Compound, Space group, Case, Functional, Remark, Result, measured
rutile GeO2, -, -, G0W0@r²SCAN, -, calculated G0W0 band gap 4.40 eV, band gap = 4.68 eV (rutile)
La(111)/B-terminated CuAl2-structured Ta2B(001) interface, -, -, r²SCAN+rVV10, -, ideal work of separation 3.08 J/m2; Wad (capped at 2γ_metal) 1.70 J/m2; wetting angle 0 degrees; film–substrate separation 2.06 Å, -
Be2MgSeS2, "Cc, monoclinic", -, DFT (r2SCAN), -, mean interatomic distance between selenium and its 2 nearest neighbouring atoms 2.245 Å; mean interatomic distance between sulfur and its 2 nearest neighbouring atoms 2.131 Å, -
Ti2In2O7, "C2/m, monoclinic", Ti-site Nb (Nb_Ti), DD-RSH-CAM, further charges may be stable, (0/+1) CTL above the VBM 5.08 eV; (0/+1) CTL below the CBM 1.07 eV, -
ZrPd7As2, I4/mmm, -, DFT (r2SCAN), -, D_calc 9.92 g/cm^3; E_hull (compound itself excluded from the hull) 12 meV atom⁻¹; E_coh 4.58 eV per atom; D(EF) 0.45 per eV per atom, -
Hf2Nb2WC5, R3m, -, MACE-MPA-0 (machine-learned potential), -, enthalpy of formation -0.62 eV per atom, -
Au2La4O9, "Pbcn, orthorhombic", -, DFT (r2SCAN), -, stiffness coefficient c44 43.9 GPa; stiffness coefficient c55 39.7 GPa; stiffness coefficient c66 44.0 GPa, -
MoF3, "Pm-3m, cubic", -, r²SCAN+U, -, volume per atom 17.4 Å³/atom, volume = 14.81 Å³/atom (diffraction)
amorphous (HfO2)0.579(SrO)0.328(Sc2O3)0.093, -, -, r²SCAN+rVV10, a learned potential made the glass, Cahill-Pohl minimum thermal conductivity at 300 K 0.84 W/m-K; high-temperature k_min from the Cahill model 0.93 W/m-K; longitudinal speed of sound 4.73 km/s; vT 2.47 km/s, -
NiMgSi2, "P2_1/m, monoclinic", -, DFT (r2SCAN), -, resistivity–mean free path product along the worst axis 38.4 ×10⁻¹⁶ Ω m², -
Y2Si2O7, "P2_1/m, monoclinic", -, DFT (r2SCAN), -, G-modulus 63.1 GPa; elastic modulus (E) 160 GPa; Poisson ratio 0.27; D_calc 4.06 g/cm^3; bulk modulus B 114 GPa; universal anisotropy factor AU 0.76, "Y2Si2O7 (C2/m): shear modulus = 65 GPa, Young's modulus = 170 GPa, Poisson's ratio = 0.32; Y2Si2O7 (phase not stated): density = 4.06 g/cm³; Y2Si2O7 (γ, P21/c): bulk modulus = 112 GPa (ceramic)"
CuZrSiP, "P4/nmm, tetragonal", Mo at infinite dilution, DFT (r2SCAN), it replaces Zr; with a chemical potential of -2.56 eV for the replaced atom, solution energy referenced to the solute's elemental chemical potential 0.33 eV, -
beta-Si3N4, -, N-site O paired with a vacant N site (O_N–Va_N), hybrid DFT (HSE06), the host may rearrange around O_N–v_N(-3); the host may rearrange around O_N–v_N(-4); O_N–v_N(-4) may not be converged, (-4/-3) CTL above the VBM 5.31 eV; (-4/-3) CTL below the CBM 0.46 eV, -
ZnErAsO (102) surface, "P4/nmm, tetragonal", "terminated by ZnO over As, from the bulk band edges", hybrid DFT (HSE06), 4f levels left out, VBM depth below vacuum 4.42 eV, -
Ba2Mn3(SeO3)6, P21/c, -, r²SCAN+U, -, "largest sphere-integrated spin magnetisation 4.28 μ_B; altermagnetic stabilisation energy, min E_other − min EAM -4.4 meV per magnetic atom", -
WRb2SeO6, "P2_13, cubic", temperature: 300, "Boltzmann equation in PET-OMat, on a structure that the potential relaxed and DFT didn't", -, mean ratio of phonon linewidth to phonon frequency at 300 K from the Boltzmann equation with MLIP force constants 15.10 %, -